| crystal | space group | case | theory | incompressibility [GPa] | measured |
|---|---|---|---|---|---|
| Hf2Pd2GaSb | I-42d | - | r2SCAN meta-GGA | 137 | - |
| Mn2VSi | Fm-3m | - | r2SCAN meta-GGA | 255 | - |
| ZrTi2GaN | P4/mmm | - | r2SCAN meta-GGA | 161 | - |
| ordered OsGe0.25Si0.75 | P21 | - | r2SCAN meta-GGA | 217 | - |
| Lu2Si2S7 | C2/m | - | r2SCAN meta-GGA | 66 | - |
| Ca2Pd3Sb4 | I4/mmm | - | r2SCAN meta-GGA | 64 | - |
| rock-salt HfN | - | - | HSE06+D3 | 306 | bulk modulus 260 GPa |
| PbHfS3 | Pnma | - | r2SCAN meta-GGA | 32 | - |
| Ca8Ti5Re3O24 | P-1 | - | r²SCAN+U | 193 | - |
| SrZrSiO5 | C2/c | no spin | r2SCAN meta-GGA | 119 | - |
| Y3NTe3 | P21/c | - | r²SCAN+rVV10 | 55 | - |
| WCrB2 | Amm2 | - | r2SCAN meta-GGA | 293 | - |